{"compound": "orthorhombic Pb2SnS3", "space_group": "Pmmn, orthorhombic", "system": "-0.5% isotropic strain within the (001) plane", "method": "GGA-PBEsol", "average volume per atom [Å^3/atom]": 25}
{"compound": "orthorhombic ordered GdMnSi2.5Ge0.5", "space_group": "Amm2, orthorhombic", "method": "r²SCAN", "average volume per atom [Å^3/atom]": 17}
{"compound": "tetragonal Ta5V", "space_group": "P4/mmm, tetragonal", "system": "uniaxial strain ε = -1.5% along [110]", "method": "r²SCAN", "average volume per atom [Å^3/atom]": 17}
{"compound": "tetragonal Pd7ZnSb2As2", "space_group": "I4/mmm, tetragonal", "method": "r²SCAN", "average volume per atom [Å^3/atom]": 19}
{"compound": "rhombohedral ordered Ga1.5Al0.5O3", "space_group": "R-3, rhombohedral", "method": "HSE", "average volume per atom [Å^3/atom]": 9}
{"compound": "NaCl-type magnesium selenide", "method": "HSE", "average volume per atom [Å^3/atom]": 20}
{"compound": "TiNbMoRu4Ag", "space_group": "P4mm", "system": "2 + 2 superlattice", "method": "PET-MAD-S 1.6 (machine-learned potential)", "average volume per atom [Å^3/atom]": 15}
{"compound": "cubic AlPb3", "space_group": "Pm-3m, cubic", "method": "PET-OMAD-S (machine-learned potential)", "average volume per atom [Å^3/atom]": 28}
{"compound": "Ta3NbZn8", "space_group": "P3m1", "method": "r²SCAN", "average volume per atom [Å^3/atom]": 15}
{"compound": "rhombohedral Pb3Sn2SeTe4", "space_group": "R-3m, rhombohedral", "system": "-0.8% isotropic strain within the (11-20) plane", "method": "r²SCAN", "average volume per atom [Å^3/atom]": 32}
{"compound": "Mg2Hg3S4Se", "space_group": "R3m", "method": "PET-OMAD-S (machine-learned potential)", "average volume per atom [Å^3/atom]": 25}
{"compound": "tetragonal ordered YGa0.2Al0.8", "space_group": "P4/mmm, tetragonal", "method": "r²SCAN", "average volume per atom [Å^3/atom]": 23}
{"compound": "MgCdSe2", "space_group": "I-42d", "method": "GGA-PBEsol", "average volume per atom [Å^3/atom]": 27}
{"compound": "zircon-type hafnium(IV) silicate", "method": "SevenNet-l3i5 (machine-learned potential)", "average volume per atom [Å^3/atom]": 11, "measured": "volume = 10.73 Å³/atom (diffraction)"}
{"compound": "tetragonal ScMg2Ag", "space_group": "I4/mmm, tetragonal", "method": "r²SCAN", "average volume per atom [Å^3/atom]": 21}
{"compound": "Ag2HgGeTe4", "space_group": "I-42m", "method": "r2SCAN+rVV10", "average volume per atom [Å^3/atom]": 32}
{"compound": "monoclinic BaPbZn2Sb2F2", "space_group": "P21/m, monoclinic", "system": "m/n superlattice, m = 2, n = 2", "method": "GGA-PBEsol", "average volume per atom [Å^3/atom]": 22}
{"compound": "orthorhombic ordered Ba0.25Sr0.5Ca0.25S", "space_group": "Cmmm, orthorhombic", "method": "vdW-DF2", "average volume per atom [Å^3/atom]": 29}
{"compound": "monoclinic Ce2NpHfN4", "space_group": "P2/m, monoclinic", "method": "r²SCAN", "average volume per atom [Å^3/atom]": 15}
{"compound": "C15 LaIr2", "method": "r2SCAN+rVV10", "average volume per atom [Å^3/atom]": 19, "measured": "volume = 18.92 Å³/atom (diffraction)"}
{"compound": "tetragonal Ba2CdIn7", "space_group": "P-4m2, tetragonal", "method": "r²SCAN", "average volume per atom [Å^3/atom]": 30}
{"compound": "triclinic ordered Al0.75Ga0.25P0.25As0.5Sb0.25", "space_group": "P1, triclinic", "method": "GGA-PBEsol", "average volume per atom [Å^3/atom]": 24}
{"compound": "monoclinic ordered IrOBr0.5Cl1.5", "space_group": "C2, monoclinic", "method": "r2SCAN+rVV10", "average volume per atom [Å^3/atom]": 19}
{"compound": "orthorhombic LaZnGa", "space_group": "Ima2, orthorhombic", "method": "GGA-PBEsol", "average volume per atom [Å^3/atom]": 22}
{"compound": "triclinic Al2TeSBr2", "space_group": "P-1, triclinic", "method": "HSE06+D3", "average volume per atom [Å^3/atom]": 31}
{"compound": "Sr3GeS", "space_group": "Pm-3m", "method": "CAM-B3LYP", "average volume per atom [Å^3/atom]": 35}
{"compound": "tetragonal GdSnC", "space_group": "P4/nmm, tetragonal", "method": "HSE", "remark": "doubtful: it relaxed to a cell whose proportions differ from the given one's by over 8%", "average volume per atom [Å^3/atom]": 21}
{"compound": "orthorhombic Mg4Sn3", "space_group": "Immm, orthorhombic", "method": "optB88-vdW", "average volume per atom [Å^3/atom]": 24}
{"compound": "monoclinic La8IrAl2", "space_group": "C2/m, monoclinic", "method": "r²SCAN", "average volume per atom [Å^3/atom]": 31}
{"compound": "monoclinic In2AlP2As", "space_group": "Cm, monoclinic", "method": "PET-MAD-S 1.6 (machine-learned potential)", "average volume per atom [Å^3/atom]": 25}
{"compound": "CoBr2", "space_group": "P-3m1", "method": "r2SCAN+U+rVV10", "average volume per atom [Å^3/atom]": 25}
{"compound": "monoclinic AgGa3AsPSe2", "space_group": "Pm, monoclinic", "system": "m/n superlattice, m = 2, n = 2", "method": "r²SCAN", "average volume per atom [Å^3/atom]": 23}